Computed values

crystal & symmetry & case & theory & remark & result & observed \\
\hline
alpha-RbN3 & - & - & r²SCAN shifted to the HSE06 gap & - & index of refraction at 589 nm for light polarized perpendicular to the c-axis 1.87; RI at 589 nm (along c) 1.47 & - \\
Ir2 Ni3 Rh2 & C2/m, #12 & - & r²SCAN + SOC & - & magnetocrystalline anisotropy constant 2.71 MJ/m³; E_MCA 0.50 meV per magnetic atom; hardness parameter κ 5.08; upper limit of the energy product 26 kJ/m³; spin-only saturation magnetization μ₀M_s 0.36 T & - \\
Ag1 Cu1 Sc1 Sn1 & F-43m, #216 & - & r2SCAN meta-GGA & - & mean atomic volume 17.9 A^3/atom & - \\
K5I4Cl & Immm & - & r²SCAN shifted to the HSE06 gap + SOC & - & n(0) 1.70; ion-clamped dielectric constant 2.88; refractive index n (λ = 589 nm) 1.73; long-wavelength birefringence 0.004; Δn at 589 nm 0.005; Abbe number 28 & - \\
Cl1 I1 Tl1 & I4/mmm, #139 & - & r²SCAN+rVV10 & - & zz component of the Cl electric-field-gradient tensor in its principal axis system 4.42 ×10²¹ V/m²; EFG asymmetry parameter η at the Cl site 0.00; Cl quadrupolar coupling magnitude 8.74 MHz; position of the highest-frequency peak in the chlorine NQR spectrum 4.37 MHz & - \\
Cd1 Se1 Te4 Zn4 & Imm2, #44 & - & r²SCAN and r²SCAN+rVV10 & signs depend on the cell's orientation & r51 (ionic) 0.22 pm/V; r13 (ionic) 0.21 pm/V; r42 (ionic) -0.33 pm/V; r23 (ionic) -0.20 pm/V; r33 (ionic) 0.02 pm/V & - \\
O3 S3 Sc1 Sr2 W1 & Cm, #8 & - & PET-OMAD-S (machine-learned potential) & - & minimum optical phonon frequency ω_min at the Γ point (imaginary modes negative) 29.59 cm-1 & - \\
Ba2CdSe3 & Pnma & - & r²SCAN+rVV10 & - & ΔE(VB1–VB2) 0.00 eV & - \\
P43212 SiO2(001) on Cmc21 Ge2ON2(110) & - & - & r²SCAN+rVV10 with HSE06 band edges & - & Ev(film) - Ev(substrate) -0.920 eV; Ec(film) - Ec(substrate) 2.21 eV & - \\
L12 ScPt3 & - & - & r2SCAN meta-GGA & - & mean atomic volume 15.7 A^3/atom & volume 15.45 Å³/atom (diffraction) \\
InGaSSe & Pmn21 & - & r2SCAN meta-GGA & doubtful: it relaxed to a cell whose proportions differ from the given one's by over 8% & calculated bandgap 2.13 eV & - \\
wurtzite LiBr & - & - & HSE06 hybrid DFT & - & calculated minimum direct band gap 6.21 eV & LiBr (NaCl structure, Fm-3m): band gap 7.6 eV \\
Fe1 Li4 O4 & P-1, #2 & - & r²SCAN+U & - & mean Bader effective charge QB of Li 0.89 e; mean Bader effective charge QB of Fe 1.79 e; mean Bader effective charge QB of O -1.34 e & - \\
Co1 Ir8 Ru1 & P4/m, #83 & - & MACE-MPA-0 (machine-learned potential) & - & mean atomic volume 14.1 A^3/atom & - \\
Ga2 Rh1 Ru1 & P4/mmm, #123 & silver dopant on a rhodium site (Ag_Rh), 1 in 8 & r2SCAN meta-GGA & - & electronic density of states near the Fermi level (within about 0.4 eV) 0.303 states/eV per atom & - \\
Ge3 O8 Ti1 & Pmmm, #47 & gallium dopant on a germanium site (Ga_Ge) (site 2 of 3), 1 in 9 & DFT (PBEsol) & - & substitution energy E_sub 1.21 eV & - \\
Cu1 P1 Pt5 & P4/mmm, #123 & +1.2% uniaxial strain along [100] & DFT-LDA & - & electronic density of states near the Fermi level (within about 0.2 eV) 0.768 states/eV per atom; E_strained − E_unstrained 0.995 meV atom⁻¹; σ_uniaxial (tensile > 0) 1.942 GPa & - \\
Al1 Gd3 S7 V1 & P6_3, #173 & - & r2SCAN meta-GGA & - & stiffness coefficient c11 114 GPa; stiffness coefficient c12 32.5 GPa; stiffness coefficient c13 47.3 GPa; stiffness coefficient c33 106 GPa; stiffness coefficient c44 43.8 GPa & - \\
L10 CrPt & P4/mmm, #123 & - & r2SCAN meta-GGA & - & optical dielectric constant (real part, 633 nm) 12; Im(ε) at 633 nm 19 & - \\
H6 Hf1 K2 & P-62m, #189 & hafnium antisite on the potassium site (Hf_K) & HSE06 hybrid DFT & - & (-1/0) thermodynamic transition level above the valence band edge 4.50 eV; (-1/0) thermodynamic transition level below the conduction band edge 0.39 eV & - \\
(010)-oriented Cd3 Pb1 S4 surface & Cm, #8 & 8.4 Å film & DFT-LDA & - & surface electron affinity 3.99 eV & - \\
Ag3 Br5 & P-1, #2 & - & r²SCAN+rVV10 shifted to the HSE06 gap & - & n(0) 2.60; ion-clamped dielectric constant 6.74; long-wavelength birefringence 1.451; Δn at 589 nm 3.330; optical absorption edge at 1 μm⁻¹ (direct transitions only) 1.69 eV & - \\
Li3AlF6 & Pna21 & Mg on Li's site, site 4a at 0.1 0.05 0, in the growth that favours it most & r²SCAN with HSE06 band edges & - & defect formation energy at mid-gap -1.09 eV & - \\
C2 Ga2 Nb3 Ti1 & P3m1, #156 & - & r2SCAN meta-GGA & - & a-axis resistivity at room temperature 25 μΩ·cm; electrical resistivity along the c axis at room temperature 67 μΩ·cm & - \\